First-principles data

We ran HSE06 on MgCdSeS (P3m1) and found that its theoretical lowest direct bandgap is 2.42 eV and its theoretical fundamental gap including spin–orbit effects is 2.29 eV.
We ran HSE06 on C$_{10}$H$_{23}$NOZn (P-1) and found that its theoretical lowest direct bandgap is 5.31 eV and its theoretical fundamental gap including spin–orbit effects is 5.31 eV.
When Sn$_{2}$GeS$_{3}$ (Pnma) is calculated with HSE06, the theoretical lowest direct bandgap is 1.61 eV and the theoretical fundamental gap including spin–orbit effects is 1.13 eV.
We ran r²SCAN+U on CsMnVF6 (Imma) and found that its theoretical lowest direct bandgap is 1.79 eV and its theoretical fundamental gap including spin–orbit effects is 1.75 eV.
When K$_{3}$Li$_{2}$VF$_{8}$ (P-3m1) is calculated with HSE06, the theoretical lowest direct bandgap is 3.70 eV.
We ran r²SCAN+U on CuMgSi$_{4}$O$_{10}$ (P4/ncc) and found that its theoretical lowest direct bandgap is 3.24 eV.
We ran HSE06 on LaY$_{7}$O$_{12}$ (I2$_{1}$2$_{1}$2$_{1}$) and found that its theoretical lowest direct bandgap is 5.45 eV and its theoretical fundamental gap including spin–orbit effects is 5.30 eV.
We ran HSE06 on KYbSe2 (R-3m) and found that its theoretical lowest direct bandgap is 1.70 eV.
We ran HSE06 on K$_{3}$Na(SeS)(CO$_{3}$) (P3m1) and found that its theoretical lowest direct bandgap is 2.83 eV and its theoretical fundamental gap including spin–orbit effects is 2.75 eV.
We ran HSE06 on CaNi4O8 (R-3m) and found that its theoretical lowest direct bandgap is 1.76 eV.
We ran HSE06 on orthorhombic zirconium(IV) nitride and found that its theoretical lowest direct bandgap is 2.02 eV, its theoretical fundamental gap including spin–orbit effects is 2.01 eV, its mass density is 6.38 g/cm^3 and its energy above the lowest-energy combination of other phases is -17 meV atom⁻¹. In experiments on it, the band gap is 1.8 eV (optical absorption). In experiments on Zr3N4 (cubic (c-Zr3N4), I-43d), the density is 7.15 g/cm³. In experiments on Zr3N4 (cubic Th3P4 type, I-43d), the band gap is 1.6 eV (direct; spectroscopy combined with theory, soft X-ray spectroscopy).
We ran HSE06 on Sr$_{3}$Ac$_{2}$Ge$_{4}$ (P2$_{1}$/c) and found that its theoretical lowest direct bandgap is 0.80 eV.